Calculated properties

orthorhombic ZrMgN2 [Pnma] | DFT (r2SCAN) | principal component of the electric field gradient at the magnesium site 0.62 ×10²¹ V/m² | asymmetry parameter of the electric field gradient at Mg 0.15 | Mg NQCC (absolute value) 2.98 MHz | highest-frequency Mg NQR line 0.889 MHz | principal component of the electric field gradient at the zirconium site 3.12 ×10²¹ V/m² | asymmetry parameter of the electric field gradient at Zr 0.85
trigonal Fe3LaBa2O9 [P-3m1] | r²SCAN+U shifted to the HSE06 gap | long-wavelength limit of the optical refractive index n_∞ 3.90 | ion-clamped dielectric constant 15.2 | optical constant n at 589 nm 2.02 | long-wavelength refractive-index anisotropy 1.110 | Δn at 589 nm 0.249 | absorption threshold for vertical transitions at α = 1 μm⁻¹ 0.67 eV
MgSO4 [I41/amd] | DFT (r2SCAN) | volume per atom 10.2 Å³ per atom; vs measured: MgSO4 (Pnma): volume = 11.35 Å³/atom (diffraction)
orthorhombic K3F2Br [Immm], +1.5% axial strain in the [100] direction | SG4 | lowest optical phonon frequency at Γ (imaginary shown as negative) 45.28 cm⁻¹ | average electronic part of the relative permittivity 2.206 | zero-frequency electronic refractive index (directional average) 1.485
R-3m KErS2(10-14) on Pm-3m SrTiO3(110) | r²SCAN+rVV10 | W_sep 0.781 J m-2 | minimum distance across the interface d_min 2.21 Å | potential step due to the interface dipole 0.0349 eV
alpha-CaSiN2, Ni atom occupying a Ca lattice site, crystallographic site 8c, frac. coords. [0.24, 0.51, 0.57] | r²SCAN with HSE06 band edges (remark: further charges may be stable) | ε(+2/0) − E_v 0.20 eV | E_c − ε(+2/0) 4.55 eV | ε(0/-1) − E_v 2.14 eV | E_c − ε(0/-1) 2.60 eV | ε(-1/-2) − E_v 3.08 eV | E_c − ε(-1/-2) 1.67 eV
tetragonal CaTl2F4 [I4/mmm] | DFT-PBEsol | harmonic mean of the directional hole effective masses 1.855 m_0
orthorhombic Al4Pd2YCa [Amm2] | DFT (r2SCAN) | Ca 3d projected DOS at the Fermi level (states/eV per Ca atom) 0.38 | Y 4d projected DOS at the Fermi level (states/eV per Y atom) 0.86 | Pd 4d projected DOS at the Fermi level (states/eV per Pd atom) 0.13 | Al 3p projected DOS at the Fermi level (states/eV per Al atom) 0.42